compound & space group & system & method & remark & E$_{form}$ [eV per atom] & experiment \\
\hline
CuGa$_{0.375}$Al$_{0.625}$S$_{2}$ & I-42d & configurationally random alloy & DFT (r2SCAN) & - & -0.87 & - \\
RbAg2Au3 & P6/mmm & - & DFT (r2SCAN) & - & -0.16 & - \\
Lu2FeZnO6 & R-3 & - & DFT (LDA) & doubtful: it includes the strain energy of another functional's geometry & -2.72 & - \\
VWC2 & P63/mmc & no spin & DFT (r2SCAN) & - & -0.22 & - \\
BaAg$_{2}$P$_{2}$ & I4/mmm & - & optB88-vdW & - & -0.50 & - \\
LaCu$_{10}$Ag & Pmmm & - & DFT (r2SCAN) & - & -0.02 & - \\
Ti$_{3}$Fe$_{2}$Rh & P4/mmm & - & DFT (r2SCAN) & - & -0.45 & - \\
SrAg$_{2}$SiTe$_{4}$ & I222 & - & hybrid DFT (HSE06) & - & -0.59 & - \\
Rb$_{4}$K$_{2}$Hg$_{2}$O & C2/m & - & DFT (r2SCAN) & - & -0.46 & - \\
Sr2Pd2Cd & Immm & - & DFT (r2SCAN) & - & -0.61 & - \\
Cr$_{3}$Bi$_{2}$ & R-3m & - & PET-OMat-S (machine-learned potential) & - & 0.46 & - \\
In$_{5}$As$_{3}$S$_{3}$ & Cm & - & r2SCAN+rVV10 & - & -0.51 & - \\
Fe$_{10}$SnPb & C2/m & - & mBEEF & doubtful: it includes the strain energy of another functional's geometry & 0.06 & - \\
W$_{2}$V$_{3}$ & Fmmm & - & MACE-MPA-0 (machine-learned potential) & - & -0.04 & - \\
Zr$_{2}$TaMo$_{3}$ & P2/m & - & DFT (r2SCAN) & - & 0.08 & - \\
Co2Al3Ni3 & Pm & - & PET-OMat-S (machine-learned potential) & - & -0.39 & - \\
MnIrSi & Pnma & - & DFT (r2SCAN) & - & -0.72 & - \\
YInWO$_{6}$ & P4$_{2}$nm & - & DFT (r2SCAN) & - & -2.63 & - \\
AgCuVO$_{4}$ & I-4 & - & DFT (r2SCAN) & - & -1.49 & - \\
ordered Ga$_{0.625}$Al$_{0.375}$As & R3m & ordering with R3m symmetry, 38% of pairs unlike & MS0 & doubtful: it includes the strain energy of another functional's geometry & -0.47 & - \\
Y$_{4}$Pd$_{15}$Sn & P4/mmm & - & DFT (r2SCAN) & - & -0.80 & - \\
Ru$_{2}$NiAl$_{3}$ & P4/mmm & - & optB88-vdW & - & -0.68 & - \\
RbC$_{4}$O$_{3}$SF$_{9}$ & P2$_{1}$/c & - & r2SCAN+rVV10 & - & -1.66 & - \\
PbB$_{2}$HfO$_{6}$ & R-3 & - & hybrid DFT (HSE06) & - & -2.67 & - \\
Ca$_{6}$S$_{5}$ & C2/m & - & r2SCAN+rVV10 & - & -2.21 & - \\
Sr$_{3}$Ce(CO$_{3}$)$_{3}$(PO$_{4}$) & R3m & - & r2SCAN+U & - & -2.78 & - \\
wurtzite magnesium telluride & P6$_{3}$mc & - & r2SCAN+rVV10 & - & -1.03 & formation enthalpy -208 kJ/mol (powder, tabulated experimental enthalpy) \\
YHCl$_{2}$ & P6$_{3}$/mmc & - & rVV10 & - & -1.97 & - \\
YCrOTe2 & C2/m & - & DFT (r2SCAN) & - & -1.74 & - \\
MnVRh10 & Imm2 & - & DFT (r2SCAN) & not the ground state; doubtful: it includes the strain energy of another functional's geometry & -0.17 & - \\
C11H7ClFN3O & P-1 & - & r2SCAN+rVV10 & - & -0.14 & - \\
Sr2P2O2S3 & C2/m & - & optB86b-vdW & doubtful: it includes the strain energy of another functional's geometry & -1.67 & - \\